Simulation summary

With PBE, we obtain for rhombohedral Al3Co3FeTi in R3m a net magnetic moment of 0.0 μB/atom.

Calculations on hexagonal AuTi2C in P63/mmc with r2SCAN yield a formation energy of -0.7 eV/atom.

With r2SCAN+rVV10, we obtain for Rb6Po2S in I4/mmm a formation energy of -1.1 eV/atom.

Calculations on hexagonal GaCu2Ca in P63/mmc with r2SCAN yield a density of 5.22 g/cm³, an energy above competing phases of 8 meV/atom, a cohesive energy of 3.48 eV/atom and a states at Fermi level of 0.36 per eV per atom.

With PBEsol, at 300 K with vibrations, we obtain for orthorhombic TlTb in Cmcm a volume at 300 K with vibrations by PBEsol of 28.02 Å³ per atom. As measured, TlTb (Pm-3m) has a volume of 26.58 Å³/atom (diffraction).

Calculations on tetragonal FeOCl in I4/m with r2SCAN+rVV10 yield a density of 3.80 g/cm³ and a cohesive energy of 4.49 eV/atom. Measurements on FeOCl (Pmmn) find a density of 3.606 g/cm³ (single crystal, X-ray density).

Calculations on trigonal GeSbTe2I in P-3m1 (start: r²SCAN) with GW (G₀W₀@r2SCAN) yield a calculated band gap of 1.1 eV.

With r2SCAN+rVV10, we obtain for orthorhombic Yb3O4Br in Cmcm a volume of 16 Å³/atom.

Calculations on trigonal Pd3P2S8 in P-3m1 with the Bethe-Salpeter equation (on r2SCAN's bands) yield a total oscillator strength of the first bright exciton of 0.27 per nm³, a height of the lowest singlet exciton above the lowest triplet of 249.4 meV, a best-polarised oscillator strength of the first bright exciton of 0.8 per nm³, a binding energy of the lowest singlet exciton by the Bethe-Salpeter equation of 0.385 eV and a height of the first bright exciton above the lowest singlet of 172 meV.

Calculations on Nb2Be2Ge in P4/mbm with r2SCAN yield a calculated band gap of 0.0 eV.

With PBE, we obtain for monoclinic SnGeSi2O8 in Pm a hole mass (harmonic mean over directions) of 1.394 m_e.

With r2SCAN, we obtain for tetragonal BeCO3 in P4122 a density of 2.27 g/cm³ and a cohesive energy of 6.05 eV/atom.

Calculations on Zr2CuSb3 in P-4m2 with r2SCAN yield a shear modulus of 48 GPa and a Young's modulus of 123 GPa.

Calculations on antiperovskite SnCa3O in Pm-3m with r2SCAN+rVV10 yield a density of 3.83 g/cm³, an energy above competing phases of -67 meV/atom and a cohesive energy of 4.44 eV/atom.

Calculations on orthorhombic WCu2O4 in Fmm2 with r2SCANh yield a calculated band gap of 1.2 eV. Experiment gives WCu2O4 (P1) a band gap of 1.97 eV (powder, diffuse reflectance).

Calculations on wolframite TaInO4 with mBJ yield a calculated band gap of 5.2 eV.

Calculations on tetragonal PbSe in P4/nmm with r2SCAN+rVV10 yield a volume of 28 Å³/atom. When PbSe (Fm-3m) is measured, the volume is 28.45 Å³/atom (120 K, diffraction).

With Boltzmann equation in PET-MAD, on a structure that the potential relaxed and DFT didn't, we obtain for trigonal ScZn2LiS4 in P-3m1 (temperature: 300) a mean lattice thermal conductivity at 300 K by the Boltzmann equation in a learned potential of 2.70 W/(m K), a lattice thermal conductivity in its best direction at 300 K by the Boltzmann equation in a learned potential of 3.39 W/(m K), a lattice thermal conductivity in its worst direction at 300 K by the Boltzmann equation in a learned potential of 1.32 W/(m K), a ratio of the best direction's lattice thermal conductivity to the worst's at 300 K by the Boltzmann equation in a learned potential of 2.58, a mean lattice thermal conductivity with one isotope of each element at 300 K by the Boltzmann equation in a learned potential of 2.74 W/(m K) and a mean width of the phonons, as a share of their frequency, at 300 K by the Boltzmann equation in a learned potential of 6.5 %.

With PBE, we obtain for trigonal Al2Ru3Cu in P-3m1 (in the unit cell of NbRu3Al2) a density of states within about 0.2 eV of the Fermi level of 1.189 states/eV per atom.

With PBEsol, we obtain for tetragonal CuBeS2 in P-4m2 a formation energy of -0.6 eV/atom.

With r2SCAN, we obtain for HfSb2 in I4/mcm a volume of 24 Å³/atom. When HfSb2 (Pnnm) is measured, the volume is 24.00 Å³/atom (diffraction).

Calculations on cubic In2RbCsF6 in F-43m with r2SCAN yield a net magnetic moment of 0.0 μB/atom.

Calculations on cubic SnAu2Hf in Fm-3m with PBEsol (remark: without LO-TO splitting) yield a highest zone-center phonon frequency of 113 cm-1.

With r2SCAN+rVV10, we obtain for cubic GaLa3Cl3 in Pm-3m a net magnetic moment of 0.0 μB/atom.